Compound, Symmetry, System, Method, Volume [Å^3/atom], experiment
Br₂PaSe, "P2₁/m, No. 11", -, r2SCAN+rVV10, 34, -
In₂MoO₃, "P1, No. 1", -, r²SCAN, 15, -
CrP, Cmcm, -, SevenNet-l3i5 (machine-learned potential), 12, CrP (Pnma): volume 12.47 Å³/atom (diffraction)
B₂Hf₄InP, "P6̄m2, No. 187", -, optB88-vdW, 18, -
Li₂S₆U₂Zr, "C2/m, No. 12", -, r²SCAN, 23, -
BaF₆Os, "R3̄, No. 148", -, r²SCAN, 14, -
Ag₄BaPd₂Sr, "Amm2, No. 38", 1/1 SL, r²SCAN, 23, -
PdPt₄Zr, "Cmcm, No. 63", -, r²SCAN, 16, -
K₆MgS₄, "P6₃mc, No. 186", -, r2SCAN+rVV10, 29, -
Br₂I₄Na₂Pt, "P1̄, No. 2", -, HSE06+D3(BJ), 31, -
Cl₈Np₂Rb, "P1̄, No. 2", -, r2SCAN+rVV10, 26, -
AlIn₃Pt₄Ta₄, "P4̄3m, No. 215", -, r²SCAN, 20, -
Sr4Sc4In3Ga, I4mm, -, GGA-PBEsol, 30, -
CSc₅, "R3̄m, No. 166", -, MACE-MPA-0 (machine-learned potential), 21, -
C15 ZrMo2, Fd-3m, -, HSE06, 18, volume 17.92 Å³/atom (diffraction)
stannite Ag₂S₄SnZn, -, under 1.5 GPa, GGA-PBEsol, 22, -